First-principles data

When a 2D slab of orthorhombic palladium disulfide (2L) is calculated with rVV10, the energy of cleavage is 0.5 J/m2.

When ordered Zr₀.₅Hf₀.₅O₂ [P2₁/c] is calculated with DFT-PBEsol (remark: doubtful), the mh* (harmonic average over directions) is 2.112 m₀.

We ran DFT (LDA) on Cd4Se3Te [P3m1] (+1.2% biaxial strain in the (0001) plane) (remark: doubtful: the gap is so narrow that the bands may be crossed or inverted) and found that its computed lowest direct bandgap is 0.141 eV.

When CaMgTi₂O₆ [R3] is calculated with evGW0 from r2SCAN, the Eg^dir (evGW₀) is 5.90 eV.

When NaBiTi₂O₆ (BNT) [R3] is calculated with r2SCAN+rVV10, the computed direct band gap is 3.16 eV. When Na0.5Bi0.5TiO3 (alloy, R3c) is measured, the optical gap is 3.03 eV (ceramic, UV-visible).

When LaMg2Ni [Cmcm] is calculated with DFT-r2SCAN, the lowest optic-mode frequency ω_opt,min is 66 cm-1, the maximum zone-center phonon frequency without the nonanalytic correction is 262 cm-1 and the frequency ω for in-phase motion of lanthanum and its periodic copies is 87 cm-1.

When Pb₂IF₃ [Cmcm] is calculated with DD-r2SCANH with spin-orbit coupling, the smallest vertical gap relative to the band gap Eg, both from DD-r2SCANH is 0.09 eV.

When SrLi [Pm3̄m] is calculated with DFT-PBEsol, the formation energy per atom is 0.0 eV per atom.

When ordered In₀.₅Ga₁.₅O₃ [Cm] (biaxially strained by +3% in the (001) plane) is calculated with DFT-PBE, the longest Ga–neighbour distance in the first coordination sphere is 2.194 Å and the relative change in the (001) interplanar spacing is -1.657 %.

When BaCN2 [I4/mcm] is calculated with r2SCAN+rVV10, the computed energy band gap is 3.0 eV.

We ran a calculation of effective masses (r2SCAN on HSE06's structure, without spin-orbit coupling) on Th₂N₂Se [P3̄m1] and found that its smallest principal effective mass of holes is 0.66 m₀, its largest principal effective mass of holes is 43.01 m₀, its VB1–VB2 splitting at the VBM is 1.69 eV, its minimum CB to CB+1 separation ΔE_min around the CBM is 1.76 eV and its closest approach in energy of the top valence band to the next lower band around the VBM is 0.65 eV.

When α-NaFeO2-type potassium bismuth disulfide is calculated with a fit to the RPA's screening (on r2SCAN's bands), the screening parameter μ is 1.19 Å⁻¹.

When LiNO₃ (lithium nitrate) [R3̄c] (biaxially strained by +1.6% in the (0001) plane) is calculated with PBE+D4, the E(ε) − E(0) is 1.774 meV/atom and the average in-plane normal stress (+ tensile, − compressive) is 1.735 GPa.

When MnVO3 [Cc] is calculated with r2SCAN+U, the formation energy per atom is -2.3 eV per atom.

When LuTeI [Pmmn] is calculated with r2SCAN+rVV10, the formation energy per atom is -1.5 eV per atom.

We ran DFT-r2SCAN on Lu9Sc3Ga20O48 [R32] and found that its computed energy band gap is 4.1 eV.

We ran DFT-r2SCAN on Sb₅Te₄ [P3̄m1] and found that its formation energy per atom is 0.0 eV per atom.

We ran r2SCAN+rVV10 on SnI₂Cl₆ [P1̄] and found that its computed direct band gap is 1.76 eV.

When ordered GeS₀.₅Te₀.₅ [R3̄m] is calculated with PET-OMAD-S (machine-learned potential), the atomic volume is 22 Å^3/atom.

When a 2D slab of Nb₄SiTe₄ [Pbam] (2L) is calculated with PET-MAD-S 1.6+D3(BJ) (machine-learned potential), the energy of cleavage is 0.4 J/m2.

When Ni₂Ga₃ [P3̄m1] is calculated with DFT-r2SCAN, the electronic DOS in a window of about ±0.2 eV centered on the Fermi energy is 0.258 states/eV per atom, the direction-averaged ωp is 5.539 eV, the ωp (basal plane) is 5.949 eV, the Drude plasma frequency for light polarized along c is 4.612 eV, the ρ × λ (directional average) is 13.28 10⁻¹⁶ Ω m² and the ρλ perpendicular to the c-axis is 11.65 10⁻¹⁶ Ω m².

We ran DFT-HSE06 on CsCoSnO₄ [Pmmn] and found that its HSE06 bulk modulus is 81 GPa, its HSE06 shear modulus G is 33 GPa and its E (HSE06) is 87 GPa.

We ran DFT-PBEsol on O3-NaRhO₂ [R3̄m] (biaxially strained by +1% in the (112̄0) plane) and found that its polycrystalline longitudinal elastic wave velocity vl is 5.921 km s⁻¹, its speed of sound (shear waves, polycrystal) is 3.334 km s⁻¹ and its elastic Debye temperature θD is 497.7 K.

When CaBiO₂Br [P2₁/m] is calculated with DFT-HSE06, the formation energy per atom is -2.0 eV per atom.

We ran DFT-PBE on ordered GaP₀.₆As₀.₄ [R3m] and found that its mh* (harmonic average over directions) is 0.147 m₀, its G_VRH is 46.58 GPa, its isotropic Young's modulus in the Voigt–Reuss–Hill (VRH) scheme is 114.4 GPa, its elastic stiffness constant C11 is 139.3 GPa and its elastic stiffness constant C12 is 39.19 GPa.

When Mo2AsP [P-6m2] is calculated with PET-MAD-S 1.6 (machine-learned potential), the lowest zone-center optical phonon frequency (negative if imaginary) is 184.7 cm-1.

We ran PET-MAD-S 1.6 (machine-learned potential) on YGa₂ [P6/mmm] and found that its atomic volume is 21 Å^3/atom. In the lab, it shows a volume of 21.05 Å³/atom (diffraction).

We ran DFT-PBEsol on WC-type NbN [P-6m2] (+1% biaxial strain in the (11-20) plane) and found that its relative change in the (112̄0) interplanar spacing is -0.576 %.

When PbBiO2F [P2221] is calculated with DFT-PBEsol, the atomic volume is 19 Å^3/atom.

We ran DFT-r2SCAN on Li2MgSn3 [P-3m1] and found that its smallest principal value of ħω_p is 9.17 eV, its α_sol (flat surface) is 10 %, its −ε1/ε2 at 633 nm is 6.57, its spectral reflectance at 633 nm is 94 %, its luminous transmittance in daylight (10 nm film) is 44 % and its variation of reflectance R with polarisation at 633 nm is 1 points.

We ran DFT-PBE on SrAu [Cmcm] and found that its theoretical density is 7.83 g/cm^3, its energy of cohesion is 3.11 eV per atom and its Fermi-level density of states is 0.64 per eV per atom.

When TiMoAl₂ [I4/mmm] is calculated with DFT-PBEsol (remark: without LO-TO splitting), the top zone-centre optical mode is 347 cm-1.